Simulation summary

BaY2O4 (barium yttrium oxide) [Pnma] | DFT-r2SCAN | thermal expansion at 300 K (a): 11.9 ppm/K | thermal expansion at 300 K (b): 8.4 ppm/K | thermal expansion at 300 K (c): 8.4 ppm/K [observed: linear thermal expansion coefficient = 10.8 10⁻⁶/K (298 to 1273 K), linear thermal expansion coefficient = 10.8 10⁻⁶/K (polycrystal, 88% dense, 300 to 1000 K, dilatometry)]
wurtzite-derived Mg2PN3 | DFT-r2SCAN | thermal expansion at 300 K (a): 4.6 ppm/K | thermal expansion at 300 K (b): 5.7 ppm/K | thermal expansion at 300 K (c): 4.7 ppm/K
TiSn3O8 (titanium tin oxide) [Immm] | DFT-r2SCAN | thermal expansion at 300 K (a): 4.9 ppm/K | thermal expansion at 300 K (b): 3.3 ppm/K | thermal expansion at 300 K (c): 5.0 ppm/K
hexagonal MgB2 | DFT-r2SCAN | thermal expansion at 300 K (a): 6.5 ppm/K | thermal expansion at 300 K (b): 6.5 ppm/K | thermal expansion at 300 K (c): 13.4 ppm/K [observed: linear thermal expansion coefficient = 5.4 10⁻⁶/K (in the basal plane, 250 K, neutron powder diffraction), linear thermal expansion coefficient = 11.4 10⁻⁶/K (AlB2 type, along c, 298 K)]